[r²SCAN+U] monoclinic La2NiMnO6, absolute temperature 600 K: lattice thermal conductivity (a) = 2.4 W/(m K), lattice thermal conductivity (b) = 2.2 W/(m K), lattice thermal conductivity (c) = 2.1 W/(m K)
[r²SCAN+rVV10] rhombohedral BiInSe2 in R3m, absolute temperature 300 K: lattice thermal conductivity = 0.98 W/(m K), isotopically pure lattice thermal conductivity = 0.98 W/(m K), lattice thermal conductivity in 100 nm grains = 0.78 W/(m K), lattice thermal diffusivity = 0.70 mm²/s, isochoric heat capacity = 1.39 MJ/(m³ K), heat capacity weighted anharmonic linewidth percent of frequency = 5.8
[r2SCAN] orthorhombic CuMnHfS4 in Imma, absolute temperature 600 K: lattice thermal conductivity (a) = 2.2 W/(m K), lattice thermal conductivity (b) = 1.9 W/(m K), lattice thermal conductivity (c) = 1.4 W/(m K)
[r²SCAN+rVV10] AgInSnSe4 in Imma, at 300 K: lattice thermal conductivity = 1.8 W/(m K), isotopically pure lattice thermal conductivity = 1.8 W/(m K), lattice thermal conductivity in 100 nm grains = 1.1 W/(m K), lattice thermal diffusivity = 1.1 mm²/s, isochoric heat capacity = 1.55 MJ/(m³ K), heat capacity weighted anharmonic linewidth percent of frequency = 3.8 [lab value: AgInSnSe4 (alloy, I-42d): thermal conductivity 0.47 W/(m K) (295 K)]